[a learned potential, quasi-harmonic to first order, on a structure that the potential relaxed and DFT didn't] wurtzite CdTe: mean linear thermal expansion at 300 K by a learned potential = 4.8 10⁻⁶/K, mean linear thermal expansion from 300 to 1000 K by a learned potential = 5.1 10⁻⁶/K, mean Grüneisen parameter at 300 K by a learned potential = 0.55, thermal pressure coefficient at 300 K by a learned potential = 0.65 MPa/K, thermal expansion along a at 300 K by a learned potential = 4.8 10⁻⁶/K, thermal expansion along b at 300 K by a learned potential = 4.8 10⁻⁶/K; vs observed: CdTe (F-43m): linear thermal expansion coefficient = 4.9 10⁻⁶/K (300 K), Grüneisen parameter = -0.85 (limit T to 0 K, from thermal data), linear thermal expansion coefficient = 5 10⁻⁶/K (300 K)